DFT results

With v2-sregTM, we obtain for Mg6GeO8 [Fm-3m] (at 3 GPa) a calculated minimum vertical band gap of 4.757 eV.
Calculations on Nd2TeO6 [P212121, no. 19] with r2SCAN meta-GGA yield a 44 component of the elastic stiffness tensor in Voigt notation of 49.9 GPa, a 55 component of the elastic stiffness tensor in Voigt notation of 59.6 GPa and a 66 component of the elastic stiffness tensor in Voigt notation of 70.5 GPa.
Calculations on BaSrBiSbO6 [Cm, no. 8] with HSE06 hybrid DFT yield a calculated minimum vertical band gap of 3.936 eV.
Calculations on Zr2TiPt4Sb4 [I-42m, no. 121] with r2SCAN meta-GGA yield an electronic contribution to the dielectric constant of 16.6, an ionic part of the relative permittivity of 3.02, an optical index n of 4.08, a double refraction of 0.087, a below-gap reflectance of 0.368 and a clamped-ion polarisability of 49.7 Å³ per formula unit.
Calculations on the point defect H_i in majindeite (Mg2Mo3O8) with r2SCAN with HSE06 band edges yield a (0/+1) defect level above the top of the valence band of 1.73 eV, a (0/+1) defect level below the bottom of the conduction band of 1.25 eV, a (−1/0) defect level above the top of the valence band of 2.64 eV and a (−1/0) defect level below the bottom of the conduction band of 0.35 eV.
With r2SCAN meta-GGA, we obtain for β-PrZnPO [R-3m, no. 166] a n(Pr 5d) per atom summed over filled states of 1.5, an occupied Pr 5d band center relative to the valence band maximum of -4.15 eV, a n(Zn 3d) per atom summed over filled states of 10, an occupied Zn 3d band center relative to the valence band maximum of -7.21 eV, a n(P 3p) per atom summed over filled states of 4.5 and an occupied P 3p band center relative to the valence band maximum of -2.70 eV.
With r2SCAN meta-GGA, we obtain for a neutral O vacancy in DyInO3 [P63cm] (O-rich) a ΔE_f of 3.93 eV.
With r2SCAN meta-GGA, we obtain for BaAu4Si2 [Cmmm, no. 65] an average Bader volume per Ba atom of 23.4 Å3, an average Bader volume per Au atom of 21.9 Å3 and an average Bader volume per Si atom of 16.0 Å3.
Calculations on the Ba 3d core level of Ba5Ta4O15 [P-3m1] (reference: barium, in space group 229) with r2SCAN meta-GGA yield a binding energy relative to the valence band maximum of 777.65 eV, a XPS chemical shift of -2.85 eV, a core-level shift excluding final-state screening of -4.74 eV and a core-hole screening contribution to the binding energy shift of 1.89 eV.
Calculations on YFeB [P4/nmm, no. 129] with PBEsol+SOC yield a density of electronic states g(E) within roughly 0.2 eV on either side of the Fermi level of 1.019 states/eV per atom, a maximum local spin moment of 0.751 μB and a maximum absolute local orbital moment of 0.021 μB.
Calculations on ScPt5 [P-62m] with r2SCAN meta-GGA yield a nearest-neighbour Pt–Pt distance of 2.77 Å and a shortest Sc–Pt bond length of 2.83 Å.
Calculations on Sr2TcO4 [I4/mmm, no. 139] (at 600 kelvin) with r2SCAN meta-GGA yield a wavenumber below which modes carry 50% of the heat in a polycrystal with 100 nm grains of 119 cm⁻¹ and a wavenumber below which modes carry 90% of the heat in a polycrystal with 100 nm grains of 654 cm⁻¹.
Calculations on CsRbSe [P4/nmm, no. 129] with PET-OMAD-S (machine-learned potential) yield a lowest ω_opt(Γ) (< 0 if imaginary) of 29.34 cm⁻¹.
Calculations on pyrochlore-type Pd2In2O7 with HSE06 hybrid DFT yield a calculated minimum direct band gap of 3.33 eV and a calculated band gap with SOC of 3.29 eV.
With HSE06 hybrid DFT, we obtain for the point defect Sb_Sn in CaLaPt4Sn2 [P-6m2, no. 187] (substitution level 1/8) a density of electronic states g(E) within roughly 0.4 eV on either side of the Fermi level of 0.405 states/eV per atom.
Calculations on Sc4InC2S [P-6m2, no. 187] with r2SCAN meta-GGA yield an a of 3.399 Å, a unit cell dimension c of 13.63 Å, a D_calc of 4.271 g/cm^3 and a ⟨d_NN⟩ of 2.469 Å.
Calculations on the point defect F_i in SrSb2F12 [P-1, no. 2] (in the growth limit that most favours this defect) with r2SCAN+rVV10 with HSE06 band edges yield a defect formation enthalpy with the Fermi energy at midgap of 1.59 eV.
With r2SCAN meta-GGA, we obtain for CuAlSi [F-43m, no. 216] a formation energy of -0.09 eV per atom.
Calculations on NbCo [Cmcm, no. 63] with r2SCAN meta-GGA yield an average partial charge on niobium by Bader partitioning of 1.03 e and an average partial charge on cobalt by Bader partitioning of -1.03 e.
Calculations on the junction between Ge0.46875Si0.53125 and Si, strained to Si0.71875Ge0.28125 (110) with HSE06 + SOC yield a band offset CBM(Si) − CBM(Si0.53125Ge0.46875) of -0.227 eV, a band offset VBM(Si0.53125Ge0.46875) − VBM(Si) of 0.366 eV, a calculated E_g(Ge0.46875Si0.53125) of 0.903 eV and a calculated E_g(Si) of 1.042 eV.
Calculations on cesium tribromide [R-3m, no. 166] with DFT-LDA yield a formation energy of -1.44 eV per atom. In the lab, CsBr3 (Pnma) shows a formation enthalpy of -432.6 kJ/mol (298.15 K, National Bureau of Standards evaluation of measurements).
Calculations on the point defect Ta_Sc (site 3 of 3) in Sc5ZrRu6 [C2/m, no. 12] (substitution level 1/10) with r2SCAN meta-GGA yield a substitution energy E_sub of -0.73 eV.
Calculations on KLiMnI4 [I-4, no. 82] with r2SCAN+U+rVV10 yield a maximum local spin magnetic moment μ_spin within a sphere of 4.56 μB.
With r2SCAN meta-GGA, we obtain for Cu2ZnSnSe2S2 [Fmm2, no. 42] (at 300 kelvin) a cubic-to-harmonic force ratio in percent at classical thermal displacements of 22, a four-phonon share of heat-carrying phonon scattering in per cent of 17 and a percentage contribution of tunneling to thermal conductivity of 2.
Calculations on the (101) surface of Rh2NiGa3 [P4/mmm, no. 123] (11.3 Å thick layer) with HSE06 hybrid DFT (remark: doubtful: it includes the strain energy of another functional's geometry) yield a specific surface energy of 1.91 J/m2.
Calculations on Sr2Ga7Al [P-4m2] with r2SCAN meta-GGA yield a main component V_zz of the EFG tensor at Sr of 1.96 ×10²¹ V/m², an EFG asymmetry parameter η at the Sr site of 0.26, an unsigned quadrupole coupling constant (QCC) of Sr of 14.4 MHz, a position of the highest-frequency peak in the strontium NQR spectrum of 2.39 MHz, a main component V_zz of the EFG tensor at Al of -2.05 ×10²¹ V/m² and an EFG asymmetry parameter η at the Al site of 0.00.
Calculations on NaCaSiO3(OH) [P21, no. 4] with r2SCAN meta-GGA yield an average phonon frequency of the Na atoms of 182 cm⁻¹, an average phonon frequency of the Ca atoms of 228 cm⁻¹, an average phonon frequency of the H atoms of 1584 cm⁻¹, an average phonon frequency of the Si atoms of 580 cm⁻¹ and an average phonon frequency of the O atoms of 462 cm⁻¹.
With DFT (PBEsol), we obtain for ordered Zr0.25Ti0.75Si [Cm, no. 8] a lowest ω_opt(Γ) (< 0 if imaginary) of 157.2 cm⁻¹.
Calculations on Tl2HgGeTe4 [I-42m, no. 121] with r2SCAN+rVV10 yield an ab-plane effective electron mass of 0.16 m0 and a conduction-band effective mass along c of 0.14 m0.
With r2SCAN meta-GGA, we obtain for Sc3NiPt2 [P-3m1, no. 164] a ratio of absorption cross-section to particle volume for a small sphere suspended in water at wavelengths of 400 to 700 nm of 27 μm²/μm³ and a ratio of absorption cross-section to particle volume for a small sphere suspended in water at wavelengths of 700 to 1350 nm of 6.6 μm²/μm³.
Calculations on CrAg3S4 [P-43m, no. 215] with PET-OMat-S (machine-learned potential) yield a formation energy of -0.25 eV per atom.
Calculations on VSbO4 [Pbcn] (start: r²SCAN) with GW (G0W0@r2SCAN) yield a calculated VBM–CBM gap of 3.63 eV.